DFT results

trigonal Pb4ZnTe5 [P3m1, no. 156] was studied in r2SCAN meta-GGA, where its formation energy from the elements equals -0.48 eV/atom.
Within GGA-PBE, Be4SiN4 [Cmcm] is found to have a density of 2.96 g cm⁻³, a decomposition energy (negative if stable) of 49 meV/atom and a cohesive energy of 5.58 eV/atom.
Sr2Pt [Fm-3m] was studied in GGA-PBEsol, where its V/N equals 31.9 Å^3/atom.
trigonal bismuth tellurobromide [P3m1, no. 156] was studied in r2SCAN+rVV10, where its density equals 6.57 g cm⁻³, its decomposition energy (negative if stable) equals -38 meV/atom and its cohesive energy equals 2.73 eV/atom. In experiments on BiTeBr (P3m1), the density is 6.65 g/cm³ (experimental density).
An atomically thin sheet of trigonal Hf2ZrSe6 [P-31m, no. 162] (layer count 2) was studied in r2SCAN+D3(BJ)-ATM, where its cleavage energy Ecl equals 0.28 J/m^2.
layered LCO (biaxially strained by -0.75% in the (0001) plane) was studied in GGA-PBEsol (remark: without LO-TO splitting), where its maximum zone-center phonon frequency (no LO-TO splitting) equals 593 1/cm. Measurements on unstrained LiCoO2 (rhombohedral layered, R-3m) find a highest zone-centre phonon of 595 cm⁻¹ (Raman spectroscopy).
Within GGA-PBEsol, tetragonal KSrHg2 [P4/mmm, no. 123] is found to have an ω_log of 4.2 meV, a London magnetic penetration depth of the defect-free crystal of 61 nm, a ξ0 (clean limit) of 213 nm, a superconducting gap anisotropy on the Fermi surface of 50 % and a product λ⟨ω²⟩ of EPC constant and mean square phonon frequency of 31 meV².
Within GGA-PBEsol, hexagonal close-packed aluminum is found to have a c-axis resistivity scaling figure of merit (ρ0λ) of 4.424 10⁻¹⁶ Ω m².
YGa2 [P6/mmm] (+2.4% biaxial strain in the (0001) plane) was studied in PET-OMAD-S (machine-learned potential) (remark: without LO-TO splitting), where its maximum zone-center phonon frequency (no LO-TO splitting) equals 249 1/cm.
trigonal KNa2H3 [P-3m1, no. 164] was studied in HSE06 hybrid DFT, where its computed smallest direct band-gap energy Eg,dir equals 4.57 eV.
RbCrF3 [P-62m] was studied in r2SCAN+U, where its magnetic moment equals 0.00 Bohr magnetons per atom.
Within GGA-PBEsol, rock salt lead telluride (biaxially strained by +1% in the (001) plane) is found to have a V/N of 34.1 Å^3/atom. In experiments on unstrained PbTe (Fm-3m), the volume is 33.36 Å³/atom (120 K, diffraction).
trigonal FeNbSe2 [P3m1, no. 156] was studied in r2SCAN+rVV10, where its V/N equals 20.4 Å^3/atom.
tetragonal Sr3Ti2SnO9 [P4/mmm, no. 123] (-1.6% [001] uniaxial strain) was studied in MACE-MPA-0 (machine-learned potential), where its V/N equals 12.7 Å^3/atom.
B3 beryllium telluride (biaxially strained by +0.75% in the (001) plane) was studied in GGA-PBEsol (remark: without LO-TO splitting), where its maximum zone-center phonon frequency (no LO-TO splitting) equals 466 1/cm. As measured, BeTe (F-43m) has a highest zone-centre phonon of 461 cm⁻¹ (film, Raman scattering).
A sheet of 3R-MoSe2 [R3m] (2 layers) was studied in LDA+SOC (remark: doubtful), where its surface ionisation energy equals 5.23 eV.